Reported measurements

composition, source, volume of the unit cell
"EuAgP4O12 (P21/c, 72 atoms per cell, 298 K, diffraction)", measured, "947.3 Å³, or 13.16 Å³ per atom"
"Cu3WO6 (Pa-3, 80 atoms per cell)", measured, "940.3 Å³, or 11.75 Å³ per atom"